Computed values

NaBa4Ta3O12 in Im-3m, no. 229; MN12-SX; calculated Eg (direct): 4.870 eV
BaPbZr2O6 in Amm2; PBEsol0; calculated Eg (direct): 5.378 eV
PbGe2Si5 in Cm, no. 8; HISS; calculated Eg (direct): 1.081 eV
Hg2ZnSeTe2 in I-4m2, no. 119; HSE06 hybrid DFT; calculated Eg (direct): 0.452 eV; harmonic mean of the directional hole effective masses: 0.095 m₀
titanium(IV) oxide-B, uniaxially strained by -0.5% along [100]; HSE06 hybrid DFT; calculated Eg (direct): 4.558 eV; vs observed: unstrained TiO2 (anatase, I41/amd): smallest direct gap = 3.98 eV (experiment quoted from earlier work)
C2F6O3 in P-1, no. 2, at 3 GPa; DD-RSH-CAM; calculated Eg (direct): 12.74 eV
GaAl4As3P2 in R3m, no. 160; r2SCAN meta-GGA; calculated Eg (direct): 1.902 eV
As4SeO7 in P-1, on the lattice of P4SeO7; r²SCAN+D3(BJ); calculated Eg (direct): 2.226 eV
InGa4AlP6 in Pmm2, no. 25, ε = +3% along [001], all other strain components zero; B3PW91; calculated Eg (direct): 2.572 eV
Sr2HfO4 in Pbam, no. 55; r²SCAN+D3(BJ); calculated Eg (direct): 3.963 eV
wurtzite-derived Mg2PN3, (100) in-plane biaxial strain of -1%; DD-r²SCANH; calculated Eg (direct): 6.858 eV
CBrN in Pmmn, no. 59, lattice parameters set to CClN values; HSE06+D3(BJ); calculated Eg (direct): 6.119 eV
ordered Ba0.8Ca0.2Te in I4/mmm, no. 139; HSE06 hybrid DFT; calculated Eg (direct): 2.265 eV
La4Ti3O12 in R-3, no. 148, at 12 GPa; HSE06 hybrid DFT; calculated Eg (direct): 4.601 eV; vs observed: La4Ti3O12 (R-3) at ambient pressure: band gap = 3.9 eV (powder, diffuse reflectance)
Ge4Zn2O4Br3Cl in P1, no. 1; HSE06 hybrid DFT; calculated Eg (direct): 3.371 eV
C6H9N3S2 in P2_1, no. 4, at 0.5 GPa; DD-RSH-CAM; calculated Eg (direct): 4.080 eV